{"formula": "monoclinic Li3TaO4 (lithium tantalum oxide)", "sg": "C2/c", "xc": "r²SCAN", "calculated electronic band gap [eV]": 5.06, "experiment": "Li3TaO4 (alloy, Fm-3m): band gap = 4.65 eV"}
{"formula": "trigonal Na2TeI6", "sg": "P-31c", "xc": "HSE", "calculated electronic band gap [eV]": 2.64}
{"formula": "1T-Lu2CCl2", "sg": "P-3m1", "xc": "HSE", "calculated electronic band gap [eV]": 1.65}
{"formula": "rhombohedral LuBN2", "sg": "R-3m", "xc": "HSE", "calculated electronic band gap [eV]": 3.94}
{"formula": "Sc3HfP", "sg": "Pbcm", "xc": "r²SCAN", "calculated electronic band gap [eV]": 0.00}
{"formula": "trigonal LaMgSnBr (lanthanum magnesium tin bromide)", "sg": "P-3m1", "xc": "HSE", "calculated electronic band gap [eV]": 0.92}
{"formula": "tetragonal NaLi2NbS4 (sodium lithium niobium sulfide)", "sg": "I-42m", "xc": "r²SCAN", "calculated electronic band gap [eV]": 2.57}
{"formula": "MgMnGe (magnesium manganese germanide)", "case": "(001) surface slab, about 13 Å thick, with Al for the outermost Mg", "xc": "GGA-PBE", "calculated electronic band gap [eV]": 0.00}
{"formula": "rhombohedral BeZnSeTe", "sg": "R3m", "case": "+1% uniaxial strain along [0001]", "xc": "GGA-PBEsol", "calculated electronic band gap [eV]": 1.40}
{"formula": "RuNiAl2", "sg": "Fm-3m", "xc": "r²SCAN", "calculated electronic band gap [eV]": 0.00}
{"formula": "PbNiF6", "sg": "R-3", "xc": "HSE", "calculated electronic band gap [eV]": 2.93}
{"formula": "tetragonal LuBi2O4Cl", "sg": "P4/mmm", "case": "start: r²SCAN", "xc": "GW (G₀W₀@r2SCAN)", "calculated electronic band gap [eV]": 3.00}
{"formula": "orthorhombic BiSb3O4Br4", "sg": "Amm2", "xc": "r2SCAN+D4", "calculated electronic band gap [eV]": 1.95}
{"formula": "cubic TiCoAs (titanium cobalt arsenide)", "sg": "F-43m", "case": "on the lattice of TiCoSb", "xc": "B3LYP", "calculated electronic band gap [eV]": 1.96}
{"formula": "monoclinic LuBi(BO3)2", "sg": "P2_1", "xc": "HSE", "calculated electronic band gap [eV]": 5.23}
{"formula": "orthorhombic Li2InBr3 (lithium indium bromide)", "sg": "Cmcm", "xc": "r2SCAN+rVV10", "calculated electronic band gap [eV]": 0.95}
{"formula": "tetragonal ZrTaB2 (zirconium tantalum boride)", "sg": "P4/mmm", "xc": "GGA-PBE", "calculated electronic band gap [eV]": 0.00}
{"formula": "InGaSeTe", "sg": "R3m", "case": "+3% biaxial strain in the (0001) plane, other dimensions held", "xc": "HSE06@PBE", "remark": "doubtful: the gap is so narrow that the bands may be crossed or inverted", "calculated electronic band gap [eV]": 0.05}
{"formula": "orthorhombic La3O3(BO3)", "sg": "Cmc2_1", "xc": "HSE", "calculated electronic band gap [eV]": 3.83}
{"formula": "monoclinic K2CdSiS4", "sg": "C2", "xc": "HSEsol", "calculated electronic band gap [eV]": 3.77}
{"formula": "trigonal Lu2O2Se", "sg": "P-3m1", "xc": "r²SCAN", "calculated electronic band gap [eV]": 2.55}
{"formula": "tetragonal BaTiO3", "sg": "P4mm", "case": "+3% biaxial strain in the (110) plane", "xc": "GW (G₀W₀@PBE)", "calculated electronic band gap [eV]": 3.25, "experiment": "unstrained BaTiO3 (tetragonal, P4mm): band gap = 3.3 eV"}
{"formula": "CdCO3", "sg": "R-3c", "case": "on the lattice of ZnCO3", "xc": "HSE06@PBE", "calculated electronic band gap [eV]": 5.61}
{"formula": "InAl3P2As2", "sg": "R3m", "case": "-0.75% biaxial strain in the (0001) plane", "xc": "revTPSS", "calculated electronic band gap [eV]": 1.28}
{"formula": "trigonal HfSi3C4", "sg": "P3m1", "case": "at 20 GPa", "xc": "GGA-PBE", "calculated electronic band gap [eV]": 0.88}
{"formula": "tetragonal EuGa2H8 (europium gallium hydride)", "sg": "I-4", "xc": "HSE", "calculated electronic band gap [eV]": 3.25}
{"formula": "hexagonal Y2InGaO6 (yttrium indium gallium oxide)", "sg": "P-6m2", "case": "at 16 GPa", "xc": "GGA-PBE", "calculated electronic band gap [eV]": 2.66}
{"formula": "rock-salt CaS", "sg": "Fm-3m", "case": "+0.8% biaxial strain in the (111) plane", "xc": "DFT-LDA", "calculated electronic band gap [eV]": 1.98, "experiment": "unstrained CaS (Fm-3m): band gap = 4.4 eV (indirect)"}
{"formula": "orthorhombic IrBeAl intermetallic", "sg": "Fdd2", "xc": "r²SCAN", "calculated electronic band gap [eV]": 0.00}
{"formula": "orthorhombic Ag2GeS3", "sg": "Cmc2_1", "xc": "HSE", "calculated electronic band gap [eV]": 1.64, "experiment": "band gap = 2.04 eV (powder, UV-vis diffuse reflectance)"}
{"formula": "RuPo2", "sg": "Pnnm", "xc": "HSE", "calculated electronic band gap [eV]": 0.20}
{"formula": "Li2AuI3", "sg": "P-421m", "xc": "r2SCAN+rVV10", "calculated electronic band gap [eV]": 2.62}